CsPaSe3 (P63/mmc), element: Cs / PBEsol, harmonic / ω_upper/ω_lower for the first phonon band gap (PBEsol, 1 if none): 1.1 / PBEsol zero-point energy: 18.1 meV/atom / phonon entropy at 298 K calculated with the PBEsol functional: 252.5 J/(mol K) / average Cs vibrational frequency (PBEsol): 38 cm⁻¹ / PBEsol average force constant of cesium: 13 N/m
BaZn7S8 (P-4m2) / r2SCAN, harmonic / upper-to-lower edge frequency ratio of the lowest phonon band gap (r2SCAN, 1 if no gap): 1 / r2SCAN zero-point vibrational energy: 37.5 meV/atom / harmonic vibrational entropy at 298 K from r2SCAN: 494 J/(mol K)
CaCu2S2 (P-3m1) / r2SCAN, quasi-harmonic to first order, at constant pressure, with the electrons' part, if any / constant-pressure heat capacity Cp at 300 K computed with the r2SCAN functional: 121.5 J/(mol K)
Gd(CN2)F (Cmcm) / harmonic phonons (r2SCAN, with PBEsol's Born charges) / upper-to-lower edge frequency ratio of the lowest phonon band gap (r2SCAN, 1 if no gap): 1.56 / r²SCAN maximum phonon frequency ω_max: 2235 cm⁻¹ / r2SCAN wavenumber of the lowest Γ-point optical phonon (negative when imaginary): 99 cm⁻¹ / CV(298 K) from r2SCAN harmonic phonons: 89.0 J/(mol K)
CsNa2Li2Cl5 (Amm2) / a learned potential, harmonic, on a structure that the potential relaxed and DFT didn't / upper-to-lower edge frequency ratio of the lowest phonon band gap (machine-learning potential, 1 if no gap): 1.03 / ZPE (MLIP): 30.4 meV/atom / MLIP vibrational entropy S_vib at 298 K: 362 J/(mol K)
Na3CuC4 (R3m) / a learned potential, harmonic, at constant volume, on a structure that the potential relaxed and DFT didn't / harmonic phonon heat capacity at 298 K calculated with a machine-learned potential: 163.2 J/(mol K)
NaCl-type zirconium monoboride (ZrB) / PBEsol, quasi-harmonic to first order, at constant pressure / PBEsol specific heat at constant pressure at 300 K: 41.6 J/(mol K)
ScAuSi (F-43m), element: Au / PBEsol, harmonic / ω_upper/ω_lower for the first phonon band gap (PBEsol, 1 if none): 1.71 / PBEsol zero-point energy: 37.2 meV/atom / phonon entropy at 298 K calculated with the PBEsol functional: 91.2 J/(mol K) / average Au vibrational frequency (PBEsol): 101 cm⁻¹ / PBEsol average force constant of gold: 153 N/m / 1D u_rms (Au, 0 K, PBEsol): 0.0321 Å
B2 MgAg (Pm-3m) / PBEsol / average linear thermal expansion coefficient at 300 K: 20.48 ppm/K / Gruneisen gamma at 300 K: 2.018 / Cp(300 K): 49.40 J/(mol K) / entropy at 298.15 K: 75.60 J/(mol K); vs measured: linear thermal expansion coefficient 21 10⁻⁶/K (293 K), heat capacity 48.8 J/(mol K) (290 to 373 K)
Tm3ScNi8Sn4 (Pmm2) / r2SCAN, quasi-harmonic to first order, at constant pressure, with the electrons' part, if any / constant-pressure heat capacity Cp at 300 K computed with the r2SCAN functional: 395 J/(mol K)
bismuth oxyselenide (Bi2O2Se) (I4/mmm) / PBEsol, harmonic / PBEsol ω_upper/ω_lower of the first phonon gap (1 if gapless): 1.53 / PBEsol zero-point energy: 37.1 meV/atom / phonon entropy at 298 K calculated with the PBEsol functional: 173.5 J/(mol K) / constant-volume heat capacity at 298 K (PBEsol, harmonic approximation): 112.0 J/(mol K); vs measured: standard entropy 180 J/(mol K) (at 298 K, from decomposition pressures)
Al3NP2 (P3m1) / PBEsol / lowest zone-center optical phonon frequency (negative if imaginary): 86.77 cm⁻¹ / average linear thermal expansion coefficient at 300 K: 5.982 ppm/K / basal-plane linear expansion coefficient α⊥ at 300 K: 9.678 ppm/K / Gruneisen gamma at 300 K: 0.934 / Cp(300 K): 119.16 J/(mol K) / entropy at 298.15 K: 118.14 J/(mol K)
Pt3Au2Ga6Al4 (R-3m) / PBEsol, harmonic / ω_upper/ω_lower for the first phonon band gap (PBEsol, 1 if none): 1.1 / PBEsol zero-point energy: 29.7 meV/atom / phonon entropy at 298 K calculated with the PBEsol functional: 538 J/(mol K)
BaCd2P2 (P-3m1) / PBEsol / entropy at 298.15 K: 187.50 J/(mol K)
CaPbS2 (P4/mmm) / PET-OMAD-S (machine-learned potential) / average linear thermal expansion coefficient at 300 K: 16.73 ppm/K / Gruneisen gamma at 300 K: 1.750 / Cp(300 K): 97.56 J/(mol K) / entropy at 298.15 K: 148.28 J/(mol K)
beta-calcium nitride (Ca3N2) / r2SCAN, quasi-harmonic to first order, at constant pressure / constant-pressure heat capacity Cp at 300 K computed with the r2SCAN functional: 108.5 J/(mol K); vs measured: Ca3N2 (Ia-3): heat capacity 110.88 J/(mol K) (298.15 K)